{"compound": "chalcopyrite AgAlSe₂", "method": "r²SCAN", "average atomic volume at 300 K [Å^3/atom]": 24.80, "crystal density (300 K) [g/cm3]": 4.90, "bulk modulus without zero-point or thermal effects [GPa]": 59, "bulk modulus (0 K) [GPa]": 58, "bulk modulus (300 K) [GPa]": 57, "Cp(300 K) [J/(mol K)]": 92.8, "experiment": "volume = 23.83 Å³/atom (diffraction), density = 5.07 g/cm³ (chalcopyrite, X-ray)"}
{"compound": "SrBi₂O₆", "space_group": "No. 162", "method": "r²SCAN", "average atomic volume at 300 K [Å^3/atom]": 16.19, "crystal density (300 K) [g/cm3]": 6.85, "bulk modulus without zero-point or thermal effects [GPa]": 73, "bulk modulus (0 K) [GPa]": 72, "bulk modulus (300 K) [GPa]": 70, "Cp(300 K) [J/(mol K)]": 180.9, "experiment": "volume = 15.77 Å³/atom (diffraction)"}
{"compound": "β-Si₃N₄", "method": "r²SCAN", "average atomic volume at 300 K [Å^3/atom]": 10.47, "crystal density (300 K) [g/cm3]": 3.18, "bulk modulus without zero-point or thermal effects [GPa]": 255, "bulk modulus (0 K) [GPa]": 249, "bulk modulus (300 K) [GPa]": 249, "Cp(300 K) [J/(mol K)]": 91.7, "experiment": "volume = 10.40 Å³/atom (295 K, diffraction), density = 3.187 g/cm³ (β, calculated from lattice constants), bulk modulus = 270 GPa (equation of state), heat capacity = 100 J/(mol K) (β)"}
{"compound": "La3MnAlS7", "space_group": "P63", "method": "r²SCAN", "average atomic volume at 300 K [Å^3/atom]": 23.30, "crystal density (300 K) [g/cm3]": 4.29, "bulk modulus without zero-point or thermal effects [GPa]": 60, "bulk modulus (0 K) [GPa]": 58, "bulk modulus (300 K) [GPa]": 56, "Cp(300 K) [J/(mol K)]": 277}
{"compound": "chalcopyrite InAlAs₂", "method": "r²SCAN+rVV10", "average atomic volume at 300 K [Å^3/atom]": 25.33, "crystal density (300 K) [g/cm3]": 4.78, "bulk modulus without zero-point or thermal effects [GPa]": 69, "bulk modulus (0 K) [GPa]": 68, "bulk modulus (300 K) [GPa]": 67, "Cp(300 K) [J/(mol K)]": 91.6}
{"compound": "BiInO₃", "space_group": "No. 62", "method": "r²SCAN", "average atomic volume at 300 K [Å^3/atom]": 13.87, "crystal density (300 K) [g/cm3]": 8.90, "bulk modulus without zero-point or thermal effects [GPa]": 148, "bulk modulus (0 K) [GPa]": 145, "bulk modulus (300 K) [GPa]": 142, "Cp(300 K) [J/(mol K)]": 106.5, "experiment": "volume = 13.99 Å³/atom (diffraction)"}
{"compound": "Sr₃NiScO₆", "space_group": "No. 15", "method": "r²SCAN+U", "average atomic volume at 300 K [Å^3/atom]": 13.45, "crystal density (300 K) [g/cm3]": 5.19, "bulk modulus without zero-point or thermal effects [GPa]": 121, "bulk modulus (0 K) [GPa]": 118, "bulk modulus (300 K) [GPa]": 115, "Cp(300 K) [J/(mol K)]": 231}
{"compound": "diamond (C)", "method": "r²SCAN", "average atomic volume at 300 K [Å^3/atom]": 5.71, "crystal density (300 K) [g/cm3]": 3.49, "bulk modulus without zero-point or thermal effects [GPa]": 451, "bulk modulus (0 K) [GPa]": 436, "bulk modulus (300 K) [GPa]": 436, "Cp(300 K) [J/(mol K)]": 6.1, "experiment": "volume = 5.67 Å³/atom (323 K, diffraction), density = 3.51 g/cm³ (cubic), bulk modulus = 433 GPa (diamond), heat capacity = 6.1 J/(mol K) (diamond, 298.15 K)"}
{"compound": "monazite-type LaVO₄", "method": "r²SCAN", "average atomic volume at 300 K [Å^3/atom]": 14.07, "crystal density (300 K) [g/cm3]": 4.99, "bulk modulus without zero-point or thermal effects [GPa]": 105, "bulk modulus (0 K) [GPa]": 102, "bulk modulus (300 K) [GPa]": 100, "Cp(300 K) [J/(mol K)]": 114.0, "experiment": "volume = 13.91 Å³/atom (diffraction), bulk modulus = 106 GPa (equation of state)"}
{"compound": "BaLu₂O₄", "space_group": "No. 62", "method": "r²SCAN", "average atomic volume at 300 K [Å^3/atom]": 14.99, "crystal density (300 K) [g/cm3]": 8.72, "bulk modulus without zero-point or thermal effects [GPa]": 135, "bulk modulus (0 K) [GPa]": 132, "bulk modulus (300 K) [GPa]": 129, "Cp(300 K) [J/(mol K)]": 150.5}
{"compound": "TiP2", "space_group": "Pnma", "method": "r²SCAN", "average atomic volume at 300 K [Å^3/atom]": 14.39, "crystal density (300 K) [g/cm3]": 4.22, "bulk modulus without zero-point or thermal effects [GPa]": 135, "bulk modulus (0 K) [GPa]": 132, "bulk modulus (300 K) [GPa]": 130, "Cp(300 K) [J/(mol K)]": 65.7, "experiment": "TiP2 (phase not stated): density = 4.272 g/cm³ (X-ray)"}
{"compound": "Co₃Ru", "space_group": "No. 187", "method": "r²SCAN", "average atomic volume at 300 K [Å^3/atom]": 11.73, "crystal density (300 K) [g/cm3]": 9.83, "bulk modulus without zero-point or thermal effects [GPa]": 240, "bulk modulus (0 K) [GPa]": 234, "bulk modulus (300 K) [GPa]": 226, "Cp(300 K) [J/(mol K)]": 99.2}
{"compound": "Ru3IrO8", "space_group": "Immm", "method": "r²SCAN", "average atomic volume at 300 K [Å^3/atom]": 10.59, "crystal density (300 K) [g/cm3]": 8.15, "bulk modulus without zero-point or thermal effects [GPa]": 265, "bulk modulus (0 K) [GPa]": 258, "bulk modulus (300 K) [GPa]": 256, "Cp(300 K) [J/(mol K)]": 216}
{"compound": "Ba4IrO6", "space_group": "R-3c", "method": "r²SCAN", "average atomic volume at 300 K [Å^3/atom]": 17.66, "crystal density (300 K) [g/cm3]": 7.16, "bulk modulus without zero-point or thermal effects [GPa]": 87, "bulk modulus (0 K) [GPa]": 85, "bulk modulus (300 K) [GPa]": 82, "Cp(300 K) [J/(mol K)]": 243}
{"compound": "Al₇BN₈", "space_group": "No. 8", "method": "r²SCAN", "average atomic volume at 300 K [Å^3/atom]": 9.91, "crystal density (300 K) [g/cm3]": 3.26, "bulk modulus without zero-point or thermal effects [GPa]": 221, "bulk modulus (0 K) [GPa]": 215, "bulk modulus (300 K) [GPa]": 214, "Cp(300 K) [J/(mol K)]": 237}
{"compound": "Ga4As3P", "space_group": "P-43m", "method": "r²SCAN", "average atomic volume at 300 K [Å^3/atom]": 22.24, "crystal density (300 K) [g/cm3]": 4.99, "bulk modulus without zero-point or thermal effects [GPa]": 76, "bulk modulus (0 K) [GPa]": 75, "bulk modulus (300 K) [GPa]": 74, "Cp(300 K) [J/(mol K)]": 184.0}
{"compound": "3R-MoSe₂", "space_group": "No. 160", "method": "r²SCAN+rVV10", "average atomic volume at 300 K [Å^3/atom]": 20.81, "crystal density (300 K) [g/cm3]": 6.75, "bulk modulus without zero-point or thermal effects [GPa]": 37, "bulk modulus (0 K) [GPa]": 36, "bulk modulus (300 K) [GPa]": 34, "Cp(300 K) [J/(mol K)]": 68.7, "experiment": "MoSe2 (2H, P63/mmc): bulk modulus = 45.7 GPa (high-pressure X-ray diffraction); MoSe2 (P63/mmc): heat capacity = 70.59 J/(mol K) (298.15 K, adiabatic calorimetry); MoSe2 (hexagonal, P63/mmc): density = 6.9 g/cm³ (298 K)"}
{"compound": "willemite (Zn₂SiO₄)", "method": "r²SCAN", "average atomic volume at 300 K [Å^3/atom]": 12.48, "crystal density (300 K) [g/cm3]": 4.24, "bulk modulus without zero-point or thermal effects [GPa]": 137, "bulk modulus (0 K) [GPa]": 135, "bulk modulus (300 K) [GPa]": 135, "Cp(300 K) [J/(mol K)]": 123.2, "experiment": "volume = 12.52 Å³/atom (diffraction), density = 4 g/cm³ (willemite, specific gravity of mineral), heat capacity = 123.3 J/(mol K) (willemite, 298 K)"}
{"compound": "La₃YO₆", "space_group": "No. 148", "method": "r²SCAN", "average atomic volume at 300 K [Å^3/atom]": 17.67, "crystal density (300 K) [g/cm3]": 5.65, "bulk modulus without zero-point or thermal effects [GPa]": 124, "bulk modulus (0 K) [GPa]": 122, "bulk modulus (300 K) [GPa]": 120, "Cp(300 K) [J/(mol K)]": 215}
{"compound": "spinel ZnGa₂O₄", "space_group": "No. 227", "method": "r²SCAN", "average atomic volume at 300 K [Å^3/atom]": 10.43, "crystal density (300 K) [g/cm3]": 6.12, "bulk modulus without zero-point or thermal effects [GPa]": 198, "bulk modulus (0 K) [GPa]": 192, "bulk modulus (300 K) [GPa]": 190, "Cp(300 K) [J/(mol K)]": 133.0, "experiment": "density = 6.1544 g/cm³, bulk modulus = 233 GPa (spinel)"}
{"compound": "Cd₄TeSe₃", "space_group": "No. 215", "method": "r²SCAN+rVV10", "average atomic volume at 300 K [Å^3/atom]": 30.00, "crystal density (300 K) [g/cm3]": 5.63, "bulk modulus without zero-point or thermal effects [GPa]": 51, "bulk modulus (0 K) [GPa]": 50, "bulk modulus (300 K) [GPa]": 50, "Cp(300 K) [J/(mol K)]": 193.6}
{"compound": "hexagonal ZrO", "space_group": "No. 189", "method": "r²SCAN", "average atomic volume at 300 K [Å^3/atom]": 12.98, "crystal density (300 K) [g/cm3]": 6.86, "bulk modulus without zero-point or thermal effects [GPa]": 210, "bulk modulus (0 K) [GPa]": 205, "bulk modulus (300 K) [GPa]": 203, "Cp(300 K) [J/(mol K)]": 40.4, "experiment": "ZrO (Fm-3m): volume = 12.33 Å³/atom (diffraction)"}
{"compound": "tetradymite-type Sb2Te2Se", "space_group": "R-3m", "method": "r²SCAN+rVV10", "average atomic volume at 300 K [Å^3/atom]": 31.50, "crystal density (300 K) [g/cm3]": 6.09, "bulk modulus without zero-point or thermal effects [GPa]": 29, "bulk modulus (0 K) [GPa]": 28, "bulk modulus (300 K) [GPa]": 25, "Cp(300 K) [J/(mol K)]": 124.0, "experiment": "volume = 30.32 Å³/atom (302 K, diffraction), bulk modulus = 44 GPa (powder, high-pressure X-ray diffraction)"}
{"compound": "SrTa₄O₁₁", "space_group": "No. 182", "method": "r²SCAN", "average atomic volume at 300 K [Å^3/atom]": 13.22, "crystal density (300 K) [g/cm3]": 7.75, "bulk modulus without zero-point or thermal effects [GPa]": 187, "bulk modulus (0 K) [GPa]": 184, "bulk modulus (300 K) [GPa]": 183, "Cp(300 K) [J/(mol K)]": 302, "experiment": "volume = 13.05 Å³/atom (295 K, diffraction)"}
{"compound": "YAu₂Si₂", "space_group": "No. 139", "method": "r²SCAN", "average atomic volume at 300 K [Å^3/atom]": 18.64, "crystal density (300 K) [g/cm3]": 9.60, "bulk modulus without zero-point or thermal effects [GPa]": 125, "bulk modulus (0 K) [GPa]": 123, "bulk modulus (300 K) [GPa]": 118, "Cp(300 K) [J/(mol K)]": 120.5}
{"compound": "W2N", "space_group": "P63/mmc", "method": "r²SCAN", "average atomic volume at 300 K [Å^3/atom]": 12.19, "crystal density (300 K) [g/cm3]": 17.33, "bulk modulus without zero-point or thermal effects [GPa]": 372, "bulk modulus (0 K) [GPa]": 367, "bulk modulus (300 K) [GPa]": 364, "Cp(300 K) [J/(mol K)]": 63.9, "experiment": "W2N (cubic, Fm-3m): density = 17.7 g/cm³"}
{"compound": "SrAu₂O₄", "space_group": "No. 88", "method": "r²SCAN", "average atomic volume at 300 K [Å^3/atom]": 14.20, "crystal density (300 K) [g/cm3]": 9.11, "bulk modulus without zero-point or thermal effects [GPa]": 105, "bulk modulus (0 K) [GPa]": 102, "bulk modulus (300 K) [GPa]": 100, "Cp(300 K) [J/(mol K)]": 139.3, "experiment": "volume = 13.88 Å³/atom (diffraction)"}
{"compound": "GeSi₃", "space_group": "No. 115", "method": "r²SCAN", "average atomic volume at 300 K [Å^3/atom]": 20.85, "crystal density (300 K) [g/cm3]": 3.12, "bulk modulus without zero-point or thermal effects [GPa]": 91, "bulk modulus (0 K) [GPa]": 89, "bulk modulus (300 K) [GPa]": 89, "Cp(300 K) [J/(mol K)]": 82.8}
{"compound": "CuAu-ordered Ga2SbAs", "space_group": "P-4m2", "method": "r²SCAN+rVV10", "average atomic volume at 300 K [Å^3/atom]": 25.58, "crystal density (300 K) [g/cm3]": 5.45, "bulk modulus without zero-point or thermal effects [GPa]": 64, "bulk modulus (0 K) [GPa]": 63, "bulk modulus (300 K) [GPa]": 62, "Cp(300 K) [J/(mol K)]": 94.4}
{"compound": "Ga₄Sb₃As", "space_group": "No. 215", "method": "r²SCAN+rVV10", "average atomic volume at 300 K [Å^3/atom]": 27.10, "crystal density (300 K) [g/cm3]": 5.51, "bulk modulus without zero-point or thermal effects [GPa]": 59, "bulk modulus (0 K) [GPa]": 58, "bulk modulus (300 K) [GPa]": 58, "Cp(300 K) [J/(mol K)]": 190.4}
{"compound": "InGa3N4", "space_group": "Cm", "method": "r²SCAN", "average atomic volume at 300 K [Å^3/atom]": 12.48, "crystal density (300 K) [g/cm3]": 6.32, "bulk modulus without zero-point or thermal effects [GPa]": 177, "bulk modulus (0 K) [GPa]": 173, "bulk modulus (300 K) [GPa]": 172, "Cp(300 K) [J/(mol K)]": 146.4}
{"compound": "SC16 GaAs", "method": "r²SCAN", "average atomic volume at 300 K [Å^3/atom]": 21.28, "crystal density (300 K) [g/cm3]": 5.64, "bulk modulus without zero-point or thermal effects [GPa]": 68, "bulk modulus (0 K) [GPa]": 67, "bulk modulus (300 K) [GPa]": 66, "Cp(300 K) [J/(mol K)]": 47.2, "experiment": "GaAs (F-43m): volume = 22.59 Å³/atom (diffraction), density = 5.32 g/cm³ (semi-insulating); GaAs (zincblende, F-43m): bulk modulus = 75.4 GPa, heat capacity = 50.6 J/(mol K) (300 K)"}